Computed values

## Cu2Ni2InSb in Imm2, 1 + 1 superlattice
DFT-r2SCAN results
computed energy band gap: 0.00 eV

## monoclinic C$_6$Cl$_2$N$_4$S$_2$ in P2$_1$/c, monoclinic, under 6 GPa pressure
HSE06+D3 results
computed energy band gap: 1.31 eV

## tetragonal Ru$_2$GeZn in P4/mmm, tetragonal
DFT-HSE06 results
computed energy band gap: 0.00 eV

## MgVO3 in Cmcm, -1% uniaxial strain along [001]
DFT-HSE06 results
computed energy band gap: 4.08 eV

## tetragonal Al$_5$Ni$_4$Ti in P4/mmm, tetragonal, +1% equibiaxial strain in (001)
DFT-HSE06 results
computed energy band gap: 0.00 eV

## hexagonal GaV$_2$Si in P6$_3$/mmc, hexagonal
v2-sregTM results
computed energy band gap: 0.00 eV

## orthorhombic Be$_3$B$_2$C in Pnma, orthorhombic
DFT-HSE06 results
computed energy band gap: 0.18 eV

## orthorhombic TaInBi$_2$O$_7$ in Imma, orthorhombic
DFT-HSE06 results
computed energy band gap: 3.25 eV
experiment: TaInBi2O7 (Fd-3m): band gap 2.81 eV

## Cd3AlB8 in P6/mmm
DFT-HSE06 results
computed energy band gap: 0.00 eV

## monoclinic ScTm$_2$Na$_3$Te$_6$ in C2/m, monoclinic
DFT-HSE06 results
remark: 4f levels left out
computed energy band gap: 1.67 eV

## monoclinic RhCd$_{14}$Na$_3$Te$_{16}$ in C2, monoclinic
DFT-HSE06 results
computed energy band gap: 1.01 eV

## orthorhombic In$_2$LaS$_4$ in Cmcm, orthorhombic
DFT-r2SCAN results
computed energy band gap: 0.00 eV

## rhombohedral TiSrO$_3$ in R$\bar{3}$c, rhombohedral
HSEsol results
computed energy band gap: 3.43 eV
experiment: TiSrO3 (Pm-3m): band gap 3.2 eV (powder, photoelectrochemical photocurrent spectrum)

## monoclinic YHo$_2$Rb$_3$Se$_6$ in C2/m, monoclinic
DFT-HSE06 results
remark: 4f levels left out
computed energy band gap: 2.74 eV

## orthorhombic Al$_2$RhMg in Cmcm, orthorhombic
DFT-r2SCAN results
computed energy band gap: 0.00 eV

## cubic PdSc$_2$ in Fd$\bar{3}$m, cubic
DFT-r2SCAN results
computed energy band gap: 0.00 eV

## trigonal MnSe$_2$ in P$\bar{3}$m1, trigonal, two-up, one-down spin sequence
LDA+SOC results
computed energy band gap: 0.00 eV

## Ga5AlN3As3 in P3m1
DFT-r2SCAN results
computed energy band gap: 0.00 eV

## SrFeNb2N4 in Cmcm
DFT-HSE06 results
computed energy band gap: 0.00 eV

## tetragonal V$_2$LaSi$_2$C in P4/mmm, tetragonal, using the LaW$_2$Si$_2$C cell parameters
DFT-PBEsol results
computed energy band gap: 0.00 eV

## ZnSe in R3m, +0.5% biaxial strain in the (0001) plane
mTASK results
computed energy band gap: 2.97 eV
experiment: unstrained ZnSe (zincblende, F-43m): band gap 2.7 eV (298 K)

## rhombohedral AuBa$_2$O$_2$Cl in R$\bar{3}$m, rhombohedral
DSH+SOC results
computed energy band gap: 5.00 eV

## monoclinic C$_{28}$H$_{18}$N$_2$O$_2$ in P2$_1$/c, monoclinic, under 6 GPa pressure
r2SCAN+D4 results
remark: doubtful: the gap is so narrow that the bands may be crossed or inverted
computed energy band gap: 0.07 eV
experiment: C28H18N2O2 (P21/c): optical gap 1.7 eV (film, UV-vis absorption edge)

## InAl7As7P in Cm
TASK results
computed energy band gap: 2.30 eV

## tetragonal Mn$_2$ThSi$_2$ in I4/mmm, tetragonal
DFT-r2SCAN results
computed energy band gap: 0.00 eV

## Sn2HfGeAs4 in Cm
r2SCAN+D3(BJ) results
computed energy band gap: 0.46 eV

## triclinic C$_{16}$H$_{12}$N$_4$S$_2$ in P$\bar{1}$, triclinic
r2SCAN+rVV10 results
computed energy band gap: 1.87 eV

## tetragonal Zn$_2$Rh$_4$HfLi in P4/mmm, tetragonal
DFT-r2SCAN results
computed energy band gap: 0.00 eV

## orthorhombic BiCd$_2$PO$_6$ in Cmc2$_1$, orthorhombic
DFT (LDA) results
computed energy band gap: 2.44 eV

## monoclinic RhFeSe$_4$ in P2$_1$/c, monoclinic
DFT-HSE06 results
computed energy band gap: 0.00 eV

## monoclinic P$_4$O$_6$Se in P2$_1$/c, monoclinic
DFT-HSE06 results
computed energy band gap: 4.04 eV

## rhombohedral InNH$_2$ in R3m, rhombohedral
rev-vdW-DF2 results
computed energy band gap: 1.84 eV